full-Heusler Co₂MnGe by r2SCAN+DMFT at 600 K with a fixed double counting => daylight transmittance of a 10 nm film of the metal from dynamical mean-field theory 20 %, band gap in the paramagnetic state (DMFT optics) 0.0 eV, ∫σ_DMFT(ω)dω/∫σ_band(ω)dω for ħω below 0.5 eV 40 %, optical absorption coefficient α at λ = 5000 nm (DMFT) 21.2 per μm, DMFT reflectance at 5000 nm 79 %, share of incident solar energy absorbed by a flat surface in DMFT 41.7 % [experiment: band gap 0 eV (L21 Heusler, metallic, no gap)]